First-principles data

crystal, symmetry, case, theory, remark, result, lab value
SiP, P-3m1, +1% biaxial strain in the (0001) plane, rev-vdW-DF2, doubtful: the gap is so narrow that the bands may be crossed or inverted, theoretical Eg^dir 1.652 eV, unstrained SiP (Cmc21): band gap 1.71 eV
Mg2Al2S2Se3, "P-3m1, No. 164", "-4.5% uniaxial strain along [1-100], other dimensions held", HSE06+D3, -, "theoretical Eg^dir 2.531 eV; E_strain 15.74 meV atom⁻¹; σ (uniaxial, tension positive) -5.149 GPa", -
YIrGa (1 0 1) surface, "Pnma, No. 62", YIr termination above Y, r2SCAN meta-GGA, -, surface energy 1.4 J/m², -
C10H11CoNO8, "P2_1, No. 4", -, HSE06 hybrid DFT, -, theoretical direct band gap 3.47 eV, -
BaAg6Al4, "P-6m2, No. 187", -, r2SCAN meta-GGA, -, bulk modulus B 76 GPa, -
InTh3N5, "P4/ncc, No. 130", -, r2SCANh, -, mean atomic volume 16 A^3/atom, -
MoTi4N5, "I4/mmm, No. 139", -, HSE06 hybrid DFT, -, D(E) averaged from about 0.2 eV below to about 0.2 eV above EF 0.315 states/eV per atom; arithmetic mean of the Voigt and Reuss shear moduli 177.6 GPa; E_VRH 450.4 GPa; C11 599.6 GPa; C12 252.6 GPa; C13 139.9 GPa, -
InCrSe3, "Pnma, No. 62", -, r2SCAN+rVV10, without LO-TO splitting, ω_max(Γ) 277 cm^-1, -
C7H5O2Cl (chlorobenzoic acid), "P2_1, No. 4", -, r2SCAN+rVV10, -, number of electrons in occupied 2p states per C atom 2.7; occupied C 2p band center relative to the valence band maximum -5.17 eV; number of electrons in occupied 1s states per H atom 0.6; occupied H 1s band center relative to the valence band maximum -6.33 eV; number of electrons in occupied 2p states per O atom 4.6; occupied O 2p band center relative to the valence band maximum -4.26 eV, -
kieserite (MgSO4·H2O), -, "C-for-O substitution, site 8f at 0.03 0.3 0.1", r2SCAN with HSE06 band edges, -, (-1/-2) level relative to the valence band maximum 5.45 eV; (-1/-2) level's depth below the conduction band minimum 2.22 eV, -
Cr4OF11, "P1, No. 1", -, r2SCAN+U, -, C11 103 GPa; C12 17.3 GPa; C13 14.7 GPa; C22 153 GPa; C23 47.9 GPa; C33 82.9 GPa, -
KLaSTe, "R3m, No. 160", -, GGA-PBEsol, -, mean atomic volume 33 A^3/atom, -